DFT (LDA) predicts that a two-dimensional structure of CaSn$_{2}$O$_{3}$ [Pnma, no. 62] (2 layers) has an energy of cleavage of 0.3 J/m2.
DFT-r2SCAN predicts that NiFeS4 [P21/c] has a mean atomic volume of 14 Å3/atom.
DFT-HSE06 predicts that TaMo$_{7}$ [Immm, no. 71] has a computed E$_{gap}$ of 0.0 eV.
r2SCAN+rVV10 gives GdNpSe$_{4}$ [Imm2, no. 44] an intraband plasma frequency of 1.61 eV, a Fermi velocity v$_{F}$ (rms) of 2.02 ×10⁵ m/s, an electrical resistivity times electron MFP of 54.7 ×10⁻¹⁶ Ω m², a smallest principal plasma frequency of 0.69 eV, a ħω_p (max) of 2.61 eV and a figure of merit ρλ along the optimal transport axis of 26.7 ×10⁻¹⁶ Ω m².
DFT-r2SCAN gives Pd$_{3}$Ga [P4/mbm, no. 127] a reflectivity (450 nm) of 53 %, a reflectivity (550 nm) of 56 %, a reflectivity (633 nm) of 59 % and a reflectivity (650 nm) of 59 %.
DFT-r2SCAN gives Sc$_{4}$In$_{3}$Sn [Pmm2, no. 25] an intraband plasma frequency of 3.09 eV, a Fermi velocity v$_{F}$ (rms) of 3.23 ×10⁵ m/s, an electrical resistivity times electron MFP of 17.5 ×10⁻¹⁶ Ω m², a smallest principal plasma frequency of 2.47 eV, a ħω_p (max) of 3.84 eV and a figure of merit ρλ along the optimal transport axis of 10.9 ×10⁻¹⁶ Ω m².
DFT-r2SCAN predicts that Li$_{2}$NpTiS$_{4}$ [P2/m, no. 10] has a first-neighbor distance r(Ti–S) of 2.57 angstrom, a first-neighbor distance r(Li–S) of 2.60 angstrom and a first-neighbor distance r(Np–S) of 2.69 angstrom.
DFT-r2SCAN gives Ruddlesden–Popper Ba$_{3}$Zr$_{2}$O$_{7}$ an E_above_hull of 0.0 meV/atom, a cohesive energy of the solid of 6.59 eV per atom and a D$_{calc}$ of 6.08 g/cc.
dielectric-dependent PBE0 predicts that the a-Mg$_{0.6}$Zn$_{0.4}$O$_{0.86}$N$_{0.1}$/GaN heterojunction (remark: a learned potential made the glass) has a computed insulator bandgap E$_{g}$ of 3.629 eV.
DFT-r2SCAN gives NaIrAs [P4/nmm, no. 129] a V$_{zz}$ at the Na nucleus of -0.72 ×10²¹ V/m², an EFG asymmetry parameter η at the Na site of 0.00, a magnitude of the Na quadrupole coupling constant of 1.82 MHz, a maximum sodium nuclear quadrupole resonance (NQR) frequency of 0.910 MHz, a V$_{zz}$ at the As nucleus of -7.82 ×10²¹ V/m² and an EFG asymmetry parameter η at the As site of 0.00.
r2SCAN+U gives CrSnVO$_{6}$ [P4$_{2}$nm, no. 102] (at 600 K) a κ$_{ph}$ of 4.1 W/mK, an isotopically pure lattice thermal conductivity of 4.1 W/mK, a κ$_{ph}$ with boundary scattering for 100 nm grains of 3.4 W/mK, a phonon thermal diffusivity D$_{ph}$ of 1.1 mm²/s, a C$_{V}$/V of 3.61 MJ/(m³ K) and a heat-capacity-weighted anharmonic linewidth (% of frequency) of 5.5.
DFT-PBEsol predicts that AuScO2 [R-3m] has a G$_{Hill}$ of 44.09 GPa, an aggregate Young's modulus Y (VRH) of 120.5 GPa, a largest normal-mode wavenumber at the simulation cell's Brillouin-zone center of 661.6 cm⁻¹, a ν (Hill average) of 0.366, a longitudinal sound speed in the polycrystalline material of 4.991 km s⁻¹ and an aggregate shear-wave velocity V$_{S}$ of 2.291 km s⁻¹.
DFT-r2SCAN gives CeZrGe$_{2}$O$_{8}$ [I$\bar{4}$m2, no. 119] a V$_{zz}$ at the Ce nucleus of 13.3 ×10²¹ V/m², an EFG asymmetry parameter η at the Ce site of 0.00, a V$_{zz}$ at the Zr nucleus of 2.91 ×10²¹ V/m², an EFG asymmetry parameter η at the Zr site of 0.00, a magnitude of the Zr quadrupole coupling constant of 12.4 MHz and a maximum zirconium nuclear quadrupole resonance (NQR) frequency of 3.72 MHz.
DFT-r2SCAN gives La$_{2}$Pt$_{4}$GeSb$_{3}$ [P$\bar{4}$m2, no. 115] a La 5d orbital occupancy per atom of 2.2, an occupied La 5d band center relative to the Fermi level of -2.68 eV, a La 4f orbital occupancy per atom of 0.2, an occupied La 4f band center relative to the Fermi level of -1.84 eV, a Pt 5d orbital occupancy per atom of 9.1 and an occupied Pt 5d band center relative to the Fermi level of -3.78 eV.
r2SCAN+rVV10 gives NpPuBr5 [P21/m] a Br 4p orbital occupancy per atom of 5.2 and a DOS-weighted average of E − E$_{VBM}$ over occupied Br 4p states of -4.46 eV.
PBEsol, with HSE06's band energies gives AgCd$_{2}$AlTe$_{4}$ [I$\bar{4}$2m, no. 121] an acoustic phonon contribution to electron resistivity (to the nearest 5%) of 0.00 %, an electron momentum relaxation time of 77 fs, a μ$_{e}$ (best axis, full e–ph matrix elements) of 1000 cm²/Vs, an n-type Seebeck coefficient magnitude predicted by that model for 10¹⁸ carriers/cm³ of 220 μV/K, a m*$_{DOS}$ (electrons, HSE06 bands) of 0.12 m_0 and a basal-plane electron mobility (tetragonal, trigonal or hexagonal crystal) of 1000 cm²/Vs.
DFT (LDA) predicts that MnV$_{2}$B$_{4}$ [Immm, no. 71] (on the lattice of MnFe2B4) has a magnetic moment of 0.2 Bohr magnetons per atom.
DFT-r2SCAN gives AcAg$_{2}$BSe$_{3}$S [P1, no. 1] a mean atomic volume of 22 Å3/atom.
DFT-r2SCAN predicts that YbVO$_{4}$ [I4$_{1}$/amd, no. 141] (at 300 K) has a heat-carrier mean free path (median) of 17 nm, a median v$_{g}$ (heat carriers) of 2.9 km s⁻¹ and a median lifetime of heat-carrying phonons of 6.5 ps.
r2SCAN + spin-orbit coupling predicts that free carriers (electrons) in Ba$_{2}$Zn$_{2}$ClF$_{7}$ [P2$_{1}$/m, no. 11] has a Seebeck coefficient at 900 K and a carrier concentration of 1e+18 cm⁻³ of -562 μV/K, a Seebeck coefficient at 900 K and a carrier concentration of 1e+19 cm⁻³ of -365 μV/K and a Seebeck coefficient at 900 K and a carrier concentration of 1e+20 cm⁻³ of -179 μV/K.
Experiment gives C4N5S3 (P-1) a volume of 14.26 Å³/atom (293 K, diffraction). r2SCAN+rVV10 predicts that C$_{4}$N$_{5}$S$_{3}$ [P$\bar{1}$, no. 2] has a mean atomic volume of 14 Å3/atom.
DFT-r2SCAN gives Sr$_{4}$IrO$_{6}$ [R$\bar{3}$c, no. 167] a thermal pressure coefficient along the a axis at room temperature of 3.7 MPa/K, a ∂P$_{b}$/∂T at constant strain at room temperature of 3.7 MPa/K and a thermal pressure slope ∂P$_{th}$/∂T along c at room temperature of 4.4 MPa/K.
DFT-r2SCAN predicts that CaLa$_{2}$Mg$_{6}$ [P6/mmm, no. 191] has a lightness in the CIE L*a*b* color space of 88, a color coordinate a* of -4, a CIELAB b* of 8 and a metric chroma C*$_{ab}$ of 9.
DFT-r2SCAN predicts that Ti4Nb2Bi [C2] has an average partial charge on titanium by Bader partitioning of 0.65 e, an average partial charge on niobium by Bader partitioning of -0.61 e and an average partial charge on bismuth by Bader partitioning of -1.39 e.
DFT-r2SCAN gives Mg2PbN [R-3m] a square root of the Fermi-surface average of v_F² of 8.80 10⁵ m/s, an a-axis plasma frequency of 6.91 eV, a plasma frequency along the b axis of 6.91 eV and an ω$_{p}$,c of 1.47 eV.
r2SCAN+D3(BJ) predicts that CH$_{4}$N$_{2}$Te [Pnma, no. 62] has a computed E$_{gap}$ of 2.9 eV.
DFT-r2SCAN predicts that Cs3Zn2PaO6 [P-3m1] has a computed direct band gap of 2.91 eV and a computed E$_{g}$ (with SOC) of 2.58 eV.
r2SCAN+U gives VOF$_{2}$ [P1, no. 1] a formation energy of -2.8 eV per atom.
When InP (F-43m) is measured, the refractive index is 3.45 (at 918 nm). HSE06, on the structure from r2SCANh, of the electrons alone, at long wavelengths gives zincblende InP an index of refraction calculated with HSE06 of 3.017 and a Δn (HSE06) of 0.000.
r2SCAN+U predicts that Ni$_{2}$Sc$_{2}$O$_{5}$ [P2$_{1}$/c, no. 14] has a formation energy of -2.7 eV per atom.
r2SCAN+rVV10 shifted to the HSE06 gap gives C$_{6}$H$_{8}$CdN$_{10}$O$_{2}$ [Fdd2, no. 43] a n (E ∥ a, λ = 589 nm) of 1.80, a RI at 589 nm (along b) of 1.78 and a c-axis refractive index at 589 nm of 1.54.
r2SCAN+rVV10 gives C$_{2}$H$_{12}$N$_{6}$O$_{6}$S$_{2}$Zn [Fdd2, no. 43] a V$_{zz}$ at the S nucleus of -20.4 ×10²¹ V/m², an EFG asymmetry parameter η at the S site of 0.13, a magnitude of the S quadrupole coupling constant of 34.3 MHz and a maximum sulfur nuclear quadrupole resonance (NQR) frequency of 17.2 MHz.